* Ca3Cu2O5 in Immm, (110) surface, ending in half a plane of O over Ca3Cu2O3, from the bulk band edges: DFT (r2SCAN) valence band maximum below the vacuum level 4.86 eV
* GeB3(011) slab in Imma, terminated by 2 B, with GeB3 beneath, from the bulk band edges: hybrid DFT (HSE06) valence band maximum below the vacuum level 6.44 eV
* Sr2(O2)F2(110) slab in C2/m, SrF-terminated, with O beneath, from the bulk band edges: DFT (r2SCAN) valence band maximum below the vacuum level 5.49 eV
* SrMn(CO3)2(10-14) slab in R-3, O-terminated, with O and SrMnC2O2 beneath, from the bulk band edges: r2SCAN+U valence band maximum below the vacuum level 5.51 eV
* BaBiO(BO3) in Pnma, (101) face, terminated by 2 O, with O beneath, from the bulk band edges: hybrid DFT (HSE06) valence band maximum below the vacuum level 6.59 eV
* Ca2PdH4(100) slab in I4/mmm, film thickness 7.0 Å: DFT-PBEsol valence band maximum below the vacuum level 3.33 eV
* Sb4SSeTe4, isolated sheet: DFT (LDA) (remark: doubtful) valence band maximum below the vacuum level 5.11 eV
* α-Sr3(PO4)2 in R-3m, (0001) surface, ending in Sr over 3 O, from the bulk band edges: DFT (r2SCAN) valence band maximum below the vacuum level 4.60 eV
* BaNi3V2O8(OH)2(01-15) slab in R-3m, terminated by a half-occupied layer of Ni, with 2 O and O beneath, from the bulk band edges: r2SCAN+U valence band maximum below the vacuum level 5.94 eV
* LaBN2(1-10) slab in P-1, terminated by a half-occupied layer of N, with B beneath, from the bulk band edges: DFT (r2SCAN) valence band maximum below the vacuum level 4.33 eV
* CaSnO3 in Cmcm, (130) surface: DFT (r2SCAN) valence band maximum below the vacuum level 4.98 eV [experiment: CaSnO3 (Pnma): surface ionisation energy = 8.305 eV (film, 12 nm, in situ UPS)]
* Ga2Al3As5(010) slab in Cm, film thickness 8.0 Å: HSE03 valence band maximum below the vacuum level 5.58 eV